VMg₂B₆ (space group R3̄m) | GGA-PBE | theoretical band-gap energy 0.00 eV
hcp Re (space group P63/mmc), at 10 GPa | TPSS | theoretical band-gap energy 0.00 eV [expt.: Re (P63/mmc) at ambient pressure: band gap = 0 eV (a metal, no gap)]
Mo₄SSe₇ (space group Pm), +2% axial strain in the [100] direction | PBE0@PBE | theoretical band-gap energy 1.96 eV
In₃AsTe₃ (space group Pm) | HSE | theoretical band-gap energy 0.32 eV
InLiK₂As₂ (space group Cmce) | HSE | theoretical band-gap energy 1.35 eV
ringwoodite (magnesium orthosilicate), (001) plane strained biaxially by +1.6% | GGA-PBEsol | theoretical band-gap energy 4.69 eV [expt.: unstrained Mg2SiO4 (Pnma): optical gap = 8.4 eV (optical absorption and reflectivity)]
ZrNbC (space group R3m), on the lattice of TiNbC | r2SCAN+SOC | theoretical band-gap energy 0.00 eV
OsNaF₆ (space group R3̄) | r2SCAN+rVV10 | theoretical band-gap energy 2.16 eV
KInO₄H₄ (space group I4̄) | HSE | theoretical band-gap energy 5.00 eV
YPrS₃ (space group R32) | HSE (remark: 4f levels left out) | theoretical band-gap energy 3.30 eV
LaSb3F12 (space group R3m) | HSE | theoretical band-gap energy 5.88 eV
(H3O)IO3 (space group R3c) | r2SCAN+D4 | theoretical band-gap energy 4.00 eV
Al₃As₂Sb(100) surface (space group Imm2), 6.2 Å slab | HSE | theoretical band-gap energy 0.71 eV
HfTeO5 (space group P-1) | HSE | theoretical band-gap energy 4.42 eV
MoWS₂Se₂ (space group Cm), two-dimensional structure, thickness of 2 layers | HSE06@PBE | theoretical band-gap energy 1.79 eV [expt.: MoWS2Se2 (alloy, P63/mmc): optical gap = 1.74 eV (nanostructure, UV-Vis absorbance)]
LiScS2 (space group R-3m) | GW (G0W0 from PBEsol) | theoretical band-gap energy 2.86 eV